Within r2SCAN+rVV10, Ag(AsF6)2 [P-1, No. 2] is found to have a C44 of 11.0 GPa, a C55 of 13.8 GPa, a C66 of 7.7 GPa, a C14 of -1.9 GPa, a C15 of 0.1 GPa and a C16 of 1.0 GPa.

Within r2SCAN, YRuSi2 [Pnma, No. 62] is found to have a shortest Ru–Si distance of 2.35 Å and a shortest Y–Si distance of 2.96 Å.

a PbCl2(001) [Pnma]/GeSe(100) [Pnma] junction was studied in r2SCAN+rVV10 with HSE06 band edges, where its valence-band offset (film minus the substrate) equals -2.35 eV.

Within BLYP, orthorhombic cadmium stannate is found to have a V/N of 13.7 Å3/atom. In the lab, it shows a volume of 12.51 Å³/atom (diffraction).

the (116) AgCuMgGeTe4 surface [I-4, No. 82] was studied in r2SCAN+rVV10, where its surface energy σ equals 0.52 J/m2.

Within r2SCAN, Zr3MoSi4O16 [Pmm2, No. 25] (remark: the magnetic order is undecided) is found to have a magnetic moment per atom of 0.08 μB per atom.

Within r2SCAN+rVV10, In2TaBr8 [P-1, No. 2] is found to have a valence-band density-of-states effective mass of 4.3 m₀, an effective valence band density of states (300 K) of 2.2e+20 cm^-3 and an energy separation to the next valence band of the same spin of 1.29 eV.

Within r2SCAN, CuSi15N32 [R-3, No. 148] (remark: the magnetic order is undecided) is found to have a max. atomic moment of 0.44 Bohr magnetons, a magnetisation μ_0M of 0.03 T and a ferromagnetic stabilization energy relative to the lowest competing magnetic order of 3 meV per magnetic atom.

Sc3Ni2Zn3 [P-62m, No. 189] was studied in r2SCAN, where its N(E_F) equals 0.64 per eV per atom.

Li5AgIn4Al2Te12 [I-4, No. 82] was studied in Meep, on r2SCAN with the gap of HSE06, where its extinction ratio of the wire grid at 248 nm equals 57.9 dB and its wire grid polarizer transmission (248 nm) equals 41 %.

Tl3V5O14 [P31m, No. 157] was studied in r2SCAN shifted to the HSE06 gap, where its lowest photon energy with direct absorption coefficient α_dir ≥ 1 μm⁻¹ equals 2.98 eV, its calculated onset energy in excess of the band gap E_g equals 0.05 eV, its lowest photon energy with direct absorption coefficient α_dir ≥ 10 μm⁻¹ equals 3.36 eV, its absorption coefficient at 589 nm from direct transitions equals 0.00 per μm and its ideal solar cell efficiency for a 0.5 μm thick absorber with direct absorption only equals 4.8 %.

Within r2SCAN, Nb5Si4 [P6_3/mcm, No. 193] is found to have a mean Bader basin volume V_Bader of Nb of 14.5 Å3 and a mean Bader basin volume V_Bader of Si of 17.2 Å3.

Ag7Au3Al [P3m1, No. 156] was studied in r2SCAN, where its Al-site V_zz equals 0.08 ×10²¹ V/m², its η of the EFG at Al equals 0.00, its Al NQCC (absolute value) equals 0.266 MHz and its max. NQR freq. (Al) equals 0.080 MHz.

Cu3Au-type TiIr3 (at 600 K) was studied in r2SCAN (remark: metallic, and in good metals electrons carry most of the heat; by r2SCAN, their part is 55 W/(m K) at 300 K; the lattice part leaves out scattering by electrons, so may be too high), where its lattice thermal conductivity (k_L) equals 7.4 W/(m K), its lattice thermal conductivity κ_l in the absence of isotopic disorder equals 7.5 W/(m K), its phonon thermal conductivity for a grain size of 100 nm equals 5.4 W/(m K), its thermal diffusivity due to phonons equals 2.6 mm²/s, its isochoric heat capacity per unit volume equals 2.86 MJ/(m³ K) and its heat-capacity-weighted anharmonic linewidth (% of frequency) equals 1.7.

An oxygen vacancy in K3Cd2SbO6 [C2/m, No. 12] (site 4i at 0.27 0 0.69, in the growth that favours it most) was studied in r2SCAN with HSE06 band edges (remark: further charges may be stable), where its E_f(q = +2, E_F = E_VBM) equals -2.56 eV, its E_f(q = +1, E_F = E_VBM) equals -0.65 eV and its E_f(q = 0, E_F = E_VBM) equals 1.57 eV.

Within r2SCAN, CaAuZn2Al [Imm2, No. 44] (remark: metallic, and in good metals electrons carry most of the heat) is found to have a Pugh ratio (K/G) of 3.32, a longitudinal wave velocity of 3.90 km/s, a transverse sound velocity of 1.81 km/s, a Debye-averaged speed of sound of 2.04 km/s, a Θ_D of 225 K and a κ_L,min of 0.58 W/(m K).

HfCuZn2 [Cmcm, No. 63] was studied in r2SCAN, where its mean Bader basin volume V_Bader of Hf equals 15.1 Å3, its mean Bader basin volume V_Bader of Cu equals 15.5 Å3 and its mean Bader basin volume V_Bader of Zn equals 15.3 Å3.

K3ScNb2O8 [P-3m1, No. 164] was studied in r2SCAN, where its ΔE_f equals -2.82 eV atom⁻¹.

Within r2SCAN, silver dimolybdate (Ag2Mo2O7) [P-1, No. 2] (-1% biaxial strain in the (100) plane) is found to have an electron band mass of 2.43 m₀.

Electron carriers in calcium hydrogen difluoride (Ca(HF2)2) [Fddd, No. 70] was studied in HSE06 + spin-orbit coupling, where its S at carrier concentration 1e+18 cm⁻³ and T = 900 K equals -564 uV/K, its S at carrier concentration 1e+19 cm⁻³ and T = 900 K equals -367 uV/K and its S at carrier concentration 1e+20 cm⁻³ and T = 900 K equals -180 uV/K.

Ca2Pt2Ag [C2/c, No. 15] was studied in r2SCAN, where its plasma energy equals 3.63 eV, its r.m.s. Fermi speed equals 6.06 ×10⁵ m/s, its product of resistivity and mean free path equals 23.9 ×10⁻¹⁶ Ω m², its plasma frequency along the direction where it is lowest equals 2.99 eV, its largest intraband plasma frequency equals 4.09 eV and its ρλ product along the best axis equals 19.9 ×10⁻¹⁶ Ω m².

NaSr3RuO6 [R-3c, No. 167] (at 600 K) was studied in r2SCAN, where its single-grain lattice thermal conductivity κ_l (a axis, 100 nm grain) equals 2.1 W/(m K), its κ_L ∥ b (within one 100 nm grain) equals 2.1 W/(m K) and its phonon thermal conductivity in the c direction inside one 100 nm grain equals 2.2 W/(m K).

Within HSE06, SrAu2SnS4 [I222, No. 23] is found to have a calculated electronic band gap of 1.55 eV.

BaSrSi4 [Pnma, No. 62] was studied in r2SCAN, where its Ba-projected mean phonon frequency equals 85 cm⁻¹, its Sr-projected mean phonon frequency equals 84 cm⁻¹ and its Si-projected mean phonon frequency equals 247 cm⁻¹.

Within r2SCAN, Ag2InAl [C2/m] is found to have an absorptive part of the interband relative permittivity at 0.5 eV of 83, an absorptive part of the interband relative permittivity at 0.75 eV of 59, an absorptive part of the interband relative permittivity at 1 eV of 40, an absorptive part of the interband relative permittivity at 1.25 eV of 25, an absorptive part of the interband relative permittivity at 1.5 eV of 17 and an absorptive part of the interband relative permittivity at 2 eV of 17.

spinel CdCr2O4 [Fd-3m] was studied in PBE+D3, where its static dielectric constant equals 11.8.

Within HSE06, Ag3InP2O8 [C2/m, No. 12] (+1.5% biaxial strain in the (001) plane) is found to have a V/N of 12.9 Å3/atom.

Within r2SCAN, Eu4LuSn3S12 [Pmc21] is found to have a 5d orbital population per Eu atom (occupied states) of 1.5, a 4f orbital population per Eu atom (occupied states) of 6.7, an E_F-referenced center of mass of the occupied Eu 4f partial DOS of -0.31 eV, a 5d orbital population per Lu atom (occupied states) of 1.8, a 4f orbital population per Lu atom (occupied states) of 14 and an E_F-referenced center of mass of the occupied Lu 4f partial DOS of -5.29 eV.

Within r2SCAN+U, NiV(PO4)2 [P2_1/m, No. 11] (at 600 K) is found to have a median mean free path (MFP) of heat-conducting phonons of 24 nm, a κ-weighted median phonon speed of 3.6 km/s and a median lifetime of heat-carrying phonons of 6.4 ps.

antimonene on InSe was studied in r2SCAN+rVV10 with HSE06 band edges, where its conduction-band offset (top layer minus the bottom layer) equals 0.573 eV.

Li2ZnBr4 [P-42m] was studied in PBEsol+U+D3(BJ)-ATM, where its C13 equals 18.07 GPa, its C33 equals 26.14 GPa, its C44 equals 11.38 GPa, its Poisson's ratio (Hill) equals 0.337, its aggregate compressional wave velocity V_P equals 2.713 km/s and its polycrystalline transverse sound velocity equals 1.346 km/s.

Within r2SCAN, the complex formed by a gallium vacancy and a tin dopant on a gallium site in β-gallium oxide [C2/m, No. 12] (remark: Sn_Ga–v_Ga(+2) can rearrange into a lower defect; the host may rearrange around Sn_Ga–v_Ga(+2); Sn_Ga–v_Ga can rearrange into a lower defect) is found to have an ε(+2/0) − E_v of 0.33 eV.